According to r2SCAN with HSE06 band edges, the Lu3Si5/Si (111) interface, with interfacial Ag (remark: this method failed its lab check) has an electron barrier of 0.16 eV and a hole barrier of 0.96 eV.
At the r²SCAN level, Ge/Si site exchange in tetragonal Be2GeSiP4 [I-4] (charge: 0) shows an energy to exchange two nearby atoms of 0.01 eV.
At the SevenNet-0 (machine-learned potential) level, tetragonal YZrSn [P4/nmm] shows a lowest optical phonon at the zone centre (negative if imaginary) of 60.46 cm⁻¹.
According to HSE, orthorhombic HfZrTi2Ta4Ge4 [Amm2] has an energy of formation of -0.6 eV per atom.
At the PET-OMat-S (machine-learned potential) level, tetragonal InGa2P3 [I-4m2] ((001) in-plane biaxial strain of +2.4%) shows a lowest optical phonon at the zone centre (negative if imaginary) of 75.95 cm⁻¹, a mean lattice thermal conductivity at 300 K of 40.05 W/(m K), a lattice thermal conductivity across the c axis at 300 K of 45.85 W/(m K) and a mean lattice thermal conductivity at 300 K with a single isotope of each element of 41.37 W/(m K).
According to r2SCAN+rVV10, the TaNiTe3 bilayer has a normal stiffness of 52.1 GPa/nm, a shear stiffness of 22.5 GPa/nm and a gap between the layers' outermost nuclei of 2.56 Å.
According to r²SCAN, hexagonal Mg10Zn3Ga3 [P-62m] has an absorption of a small sphere in water (400 to 700 nm) of 7.2 μm²/μm³ and an absorption of a small sphere in water (700 to 1350 nm) of 1.9 μm²/μm³.
According to r²SCAN, trigonal BaGeV2O8 [P-3] has a rms displacement along one axis at 0 K (Ba) of 0.042 Å, a rms displacement along one axis at 0 K (Ge) of 0.036 Å, a rms displacement along one axis at 0 K (V) of 0.038 Å and a rms displacement along one axis at 0 K (O) of 0.062 Å.
According to TASK, tetragonal CaPbP2 [I-42d] (remark: doubtful) has a mean electron mass of 0.75 electron masses.
At the r2SCAN+rVV10 level, Re (10-10) deposited on NbBO4 (110) shows a shortest distance across of 2.05 Å and an interface dipole of -1.62 eV.
At the r2SCAN+rVV10 level, trigonal Mg2CoSe3 [P-3m1] shows a density of 5.10 g/cm³, an energy above competing phases of 34 meV/atom and a cohesive energy of 3.84 eV/atom.
According to r2SCAN+rVV10 with HSE06 band edges, ScPt3 (110)/KErTe2 (10-14) (remark: this method failed a lab check: a barrier's change between two metals on one substrate; 4f levels left out) has an electron barrier of 0.57 eV and a hole barrier of 1.07 eV.
At the r²SCAN level, tetragonal Ti2Pd2In [P4/mbm] shows a field gradient Vzz (Ti) of 3.17 ×10²¹ V/m², a field gradient's asymmetry (Ti) of 0.49, a quadrupole coupling size (Ti) of 18.9 MHz, a highest NQR line (Ti) of 3.95 MHz, a field gradient Vzz (Pd) of 5.88 ×10²¹ V/m² and a field gradient's asymmetry (Pd) of 0.79.
According to r²SCAN, hexagonal Co3Al9Si [P63/mmc] has a width of hyperbolic range of 0.00 eV and a mean interband ε2 from 800 to 2500 nm of 53.
At the r²SCAN level, BiInS2 [Cmcm] shows a shear modulus of 14 GPa and a Young's modulus of 36 GPa.
At the r²SCAN level, orthorhombic YMnInS3 [Cmcm] shows a field gradient Vzz (Y) of 4.91 ×10²¹ V/m², a field gradient's asymmetry (Y) of 0.41, a field gradient Vzz (Mn) of -4.44 ×10²¹ V/m², a field gradient's asymmetry (Mn) of 0.27, a quadrupole coupling size (Mn) of 35.4 MHz and a highest NQR line (Mn) of 10.5 MHz.
At the r2SCANh level, tetragonal BaZnAsF [P4/nmm] shows an energy of formation of -2.2 eV per atom.
According to r²SCAN, orthorhombic HfTiGe4 [Amm2] has an elastic constant (C44) of 72.7 GPa, an elastic constant (C55) of 80.5 GPa and an elastic constant (C66) of 101 GPa.
At the SG4 level, orthorhombic perovskite MgTiO3 shows a volume of 10 Å³ per atom. In experiments on MgTiO3 (R-3), the volume is 10.25 Å³/atom (diffraction).
According to r2SCAN+rVV10, trigonal RhBr3 [P-31c] has a mean electron mass of 2.80 electron masses.
At the r2SCAN with HSE06 band edges level, the K_Ba defect in barytocalcite BaCa(CO3)2 (at the chemical potential limit most favorable to the defect) (remark: further charges may be stable) shows a formation energy with Fermi level in mid gap of -1.17 eV.
According to G0W0 from r2SCAN, Sb2O3F3 [R32] has a narrowing of the bands at the Fermi level by G0W0 from r2SCAN of -3 %, an occupied bandwidth by G0W0 from r2SCAN of 1.54 eV and a quasiparticle weight Z at the Fermi level by G0W0 from r2SCAN of 0.55.
According to r2SCAN shifted to the HSE06 gap, orthorhombic Y2ZrO5 [Pnma] has a refractive index at 589 nm (along a) of 2.12, a refractive index at 589 nm (along b) of 2.15 and a refractive index at 589 nm (along c) of 2.10.
At the r2SCAN+rVV10 and r2SCAN level, rhombohedral Bi2Te3 shows an electron Frohlich coupling of 0.300, an electron polaron binding of 4.3 meV, an electron polaron mass of 0.13 m_e, a hole Frohlich coupling of 0.350, a hole polaron binding of 5.1 meV and a hole polaron mass of 0.19 m_e.
At the r2SCAN+rVV10 level, NbAs2 (10-1) deposited on NbP (001), fit 2 shows a shortest distance across of 2.59 Å.
At the rVV10 level, monoclinic CdSn2IBr5 [Cm] shows a mean distance from I to its 3 nearest neighbours of 3.062 Å and a mean distance from Br to its 3 nearest neighbours of 2.995 Å.
According to LDA, ZrWN [Imma] has a volume of 13 Å³ per atom.
At the r2SCAN+SOC level, tetragonal CaAg2Sn [P4/mmm] shows an energy of formation of -0.2 eV per atom.
According to r2SCAN+rVV10, tetragonal Ba3Hf2O7 [I4/mmm] has a volume of 16 Å³ per atom.
According to r²SCAN, orthorhombic Ba2PtAuAl4 [Amm2] has a unscreened plasma energy of free electrons of 3.78 eV, a least unscreened plasma energy over polarisations of 2.70 eV, a lowest plasmon of 11.06 eV, a plasmonic quality −ε1/ε2 at 633 nm of 0.23, a sunlight absorbed by an opaque piece of 46 % and a daylight through a 10 nm film of 41 %.
According to r2SCAN + spin-orbit coupling, n-type carriers in rhombohedral K3Cu3P2 [R-3m] has a highest power factor over relaxation time (with a coefficient of at least 100 microvolt per K, 300 K) of 13 ×10¹⁰ W/(m K² s).
According to r²SCAN, A15 V3Ga has a vibrational free energy (50 K) of 37 meV/atom, a vibrational free energy (100 K) of 35 meV/atom, a vibrational free energy (200 K) of 21 meV/atom, a vibrational free energy (298 K) of -3 meV/atom, a vibrational free energy (600 K) of -119 meV/atom and a vibrational free energy (1000 K) of -333 meV/atom.